Mg2Cd3In6 (P-1), pH: 7 by a Pourbaix diagram (r2SCAN, with tabulated energies of ions and oxides) => thermodynamic driving force for aqueous decomposition at pH 7 and a potential of 1.23 V 4.36 eV atom⁻¹, fraction of non-O, non-H atoms dissolved or released as gas at pH 7 and 1.23 V 46 %, Pilling–Bedworth ratio for the O-containing solids formed at pH 7 and 1.23 V 1.5